First-principles data

compound, space group, case, method, remark, result, lab value
Tm3Pt, #62, -, DFT-r2SCAN, -, "net moment of the non-4f electrons 0.40 μB per formula unit; non-4f contribution to the magnetisation 0.044 T; spin polarization P at EF (%, excl. 4f moments) 16", -
SrGa4, I4/mmm, -, DFT-r2SCAN, -, unscreened plasma energy ħω_pl 4.8 eV; rms electron speed at EF 1.03 ×10⁶ m/s; density of states at the Fermi level for both spins 0.17 per eV per atom; λ 0.34; transport EPC parameter 0.36; phonon energy ħω where cumulative λtr(ω) reaches λtr/2 10 meV, -
Ca2AuZn2As3, P63/mmc, -, DFT-r2SCAN, -, ΔEf -0.85 eV/atom, -
Ti2TeSe3, Pm, -, r²SCAN+rVV10, -, principal EFG component Vzz at the Te site -15.7 ×10²¹ V/m²; electric field gradient asymmetry η at the tellurium nucleus 0.94, -
C8H8N2O2S4Zn, #2, -, r²SCAN+rVV10, -, second-order elastic constant C11 21.6 GPa; second-order elastic constant C12 4.2 GPa; second-order elastic constant C13 10.6 GPa; second-order elastic constant C22 19.8 GPa; second-order elastic constant C23 11.1 GPa; second-order elastic constant C33 33.3 GPa, -
AgTiF5, Immm, holes, r²SCAN+SOC, -, Seebeck coefficient at 900 K and a carrier concentration of 1e+18 cm⁻³ 842 μV K⁻¹; Seebeck coefficient at 900 K and a carrier concentration of 1e+19 cm⁻³ 645 μV K⁻¹; Seebeck coefficient at 900 K and a carrier concentration of 1e+20 cm⁻³ 446 μV K⁻¹; Seebeck coefficient at 900 K and a carrier concentration of 1e+21 cm⁻³ 246 μV K⁻¹, -
calcium hexafluoroplumbate, #225, -, GW (G0W0@r²SCAN), -, calculated direct band gap 7.500 eV, -
Pm-3m Ti3InN(111) on P63/m Si3N4(10-10), -, -, r²SCAN+rVV10, -, d_min (film–substrate) 1.98 Å; interface dipole barrier -0.37 eV, -
Ag3AuZn6, #11, -, DFT-r2SCAN, -, DOS at EF 0.24 per eV per atom, -
CaMgTl2Al, #119, -, MACE-MPA-0 (machine-learned potential), without LO-TO splitting, maximum zone-center phonon frequency (no LO-TO splitting) 205 cm-1, -
MgMnN2, #166, -, DFT-r2SCAN, -, principal EFG component Vzz at the Mg site -0.22 ×10²¹ V/m²; electric field gradient asymmetry η at the magnesium nucleus 0.03; magnitude of CQ(Mg) 1.04 MHz; highest zero-field quadrupole resonance frequency of the Mg nuclei 0.313 MHz; principal EFG component Vzz at the Mn site -0.37 ×10²¹ V/m²; electric field gradient asymmetry η at the manganese nucleus 0.64, -
"Co-B metallic glass (22 at.% B, balance Co)", -, -, DFT-r2SCAN, a learned potential made the glass; this method failed its lab check, lattice thermal conductivity at 300 K 0.96 W/mK, -
CSe2, P42/mnm, +0.75% shear strain between [110] and [001], HSEsol, -, effective mass of electrons 1.20 m0, -
zinc-blende chromium monosulfide, -, -, DFT-r2SCAN, -, atomic volume 20.9 Å^3/atom, CrS (P63/mmc): volume = 14.81 Å³/atom (diffraction)
Heusler Rh2MnGe, #225, "(1 0 0) surface plane, terminated by 2 Rh over MnGe", DFT-r2SCAN, -, work function φ 4.49 eV, -
ZrVCu, #38, -, DFT-r2SCAN, -, "plasma frequency 1.98 eV; RMS Fermi velocity 1.55 ×10⁵ m/s; resistivity–mean free path product (ρλ) 21.2 ×10⁻¹⁶ Ω m²; ħω_p,min 1.88 eV; ħω_p (max) 2.06 eV; ρλ along the most favorable axis 19.8 ×10⁻¹⁶ Ω m²", -
1L-ZnPS3/1L-PtSeS, -, -, HSE06 with r²SCAN's spin-orbit shift, -, calculated band gap Eg of PtSeS 2.11 eV; calculated band gap Eg of ZnPS3 3.43 eV, -
ordered Mg0.25Zn0.75Au, #123, -, DFT-r2SCAN, -, Re εr at 633 nm wavelength -15; absorptive part ε2 of the complex permittivity for 633 nm light 16, -
Tl2PtS2, #55, -, DFT-r2SCAN, -, energy above the hull (EAH) 29 meV/atom; atomization energy per atom 3.62 eV/atom; theoretical density 9.12 g/cm3; formation energy with SOC -0.407 eV/atom, -
TaNb2Au, P4mm, -, DFT-r2SCAN, -, reflectivity at 450 nm 55 %; reflectivity at 550 nm 56 %; reflectivity at 633 nm 60 %; reflectivity at 650 nm 61 %, -
CrPd6Te, P4/mmm, -, DFT-r2SCAN, "metallic, and in good metals electrons carry most of the heat", "Pugh's ratio B/G 3.64; longitudinal sound velocity 4.44 km/s; shear wave velocity 1.99 km/s; mean acoustic wave velocity 2.25 km/s; Debye temperature 267 K; κL,min 0.75 W/mK", -
BaCaZnSb2, Cmc21, -, r²SCAN+rVV10, -, number of 5p electrons per antimony atom in filled states 4.8; centroid of the occupied Sb 5p PDOS (E_VBM = 0) -1.99 eV, -
calcium telluride, #216, -, r²SCAN+rVV10, -, compression modulus 28 GPa, "CaTe (NaCl type, Fm-3m): bulk modulus = 42 GPa (mean cation polyhedral modulus, equals crystal's by symmetry)"
RaRh2O6, #162, -, DFT-HSE06, -, calculated bandgap energy 1.42 eV, -